First-principles data

With DFT (r2SCAN), we obtain for orthorhombic AuSn2 (Pnnm, #58) an E above hull of 0.0 meV atom⁻¹, a cohesion energy of 3.41 eV atom⁻¹, a D(EF) of 0.31 per eV per atom, a γ_bare of 2.22 mJ/(mol K²), a calculated density of 9.50 g/cm^3 and a spin-orbit-corrected formation energy per atom of -0.113 eV atom⁻¹. Experimentally, AuSn2 (Pbca) has a formation enthalpy of -42.61 kJ/mol (solution calorimetry). Experimentally, AuSn2 (ε, orthorhombic, Pbca) has a density of 10.07 g/cm³.
Calculations on orthorhombic BiMnSn2Se5 (Cmc2_1, #36) with r²SCAN+rVV10 yield an E above hull of 101 meV atom⁻¹, a cohesion energy of 3.40 eV atom⁻¹, a D(EF) of 0.33 per eV per atom, a γ_bare of 7.02 mJ/(mol K²), a calculated density of 6.17 g/cm^3 and a spin-orbit-corrected formation energy per atom of -0.429 eV atom⁻¹.
With DFT (r2SCAN), we obtain for LaMgAu2Al2 (P-3m1) an E above hull of 31 meV atom⁻¹, a cohesion energy of 3.98 eV atom⁻¹, a D(EF) of 0.49 per eV per atom, a γ_bare of 6.96 mJ/(mol K²), a calculated density of 8.06 g/cm^3 and a spin-orbit-corrected formation energy per atom of -0.735 eV atom⁻¹.
With PBEsol+DMFT, we obtain for tetragonal Mn7Pt (P4/mmm, #123) (remark: not the ground state) a Sommerfeld parameter γ of 79.592 mJ/(mol K²).